A two-dimensional crystal of Sn<sub>3</sub>SiGeC<sub>3</sub> (P3m1) (1 monolayer) was studied in PET-MAD-S 1.6 (machine-learned potential) (remark: doubtful: it includes the strain energy of another functional's geometry), where its cleavage energy equals 0.18 J/m2.
WAlAgO5 (Cc, #9) was studied in HSE06, where its computed band gap equals 3.63 eV.
AlTc<sub>3</sub>MoB<sub>4</sub> (Pmm2) was studied in time-dependent LDA, where its main peak of electron energy loss by TDDFT equals 26.1 eV.
MoSi2-type ZnTi<sub>2</sub> was studied in PBE, where its shear modulus equals 48 GPa and its Young's modulus equals 125 GPa.
Co<sub>5</sub>Ta<sub>3</sub>B<sub>2</sub> (P4/mbm) was studied in r²SCAN, where its density equals 12.40 g/cm³, its cohesive energy equals 6.36 eV/atom and its states at Fermi level equals 0.46 per eV per atom.
Within r²SCAN, RbIrF8 (C2) is found to have a density of 4.55 g/cm³, an energy above competing phases of 17 meV/atom and a cohesive energy of 3.22 eV/atom.
AlCdCl<sub>4</sub> (C2/m) was studied in r²SCAN+rVV10, where its density equals 2.71 g/cm³, its energy above competing phases equals 41 meV/atom and its cohesive energy equals 3.27 eV/atom.
Within r²SCAN+U, Cr<sub>4</sub>O<sub>8</sub>H<sub>3</sub> (Pm) (remark: the magnetic order is undecided) is found to have a largest atomic moment of 2.36 μB, a magnetisation of 1.05 T, a size of the spin polarisation at Fermi level of 100 % and a lead of parallel spins over the best other order of 2.2 meV per magnetic atom.
MgZnTe2 (P-4m2) (+0.5% biaxial strain in the (001) plane) was studied in PBEsol, where its volume equals 30.7 Å³/atom.
Within r²SCAN, GaCaLiN<sub>2</sub> (P2<sub>1</sub>/c) is found to have a density of 4.10 g/cm³, an energy above competing phases of -42 meV/atom and a cohesive energy of 4.08 eV/atom. Measurements on GaCaLiN2 (monoclinic) find a density of 4.042 g/cm³ (173 K, calculated from X-ray cell).
FeCa<sub>4</sub>O<sub>5</sub> (I4/mmm) was studied in r²SCAN+U, where its energy of formation equals -2.89 eV/atom.
zinc-blende boron phosphide (F-43m) (uniaxial strain ∥ [001]: +2.4%) was studied in r²SCAN, where its volume equals 11.8 Å³/atom. Measurements on unstrained BP (F-43m) find a volume of 11.68 Å³/atom (diffraction).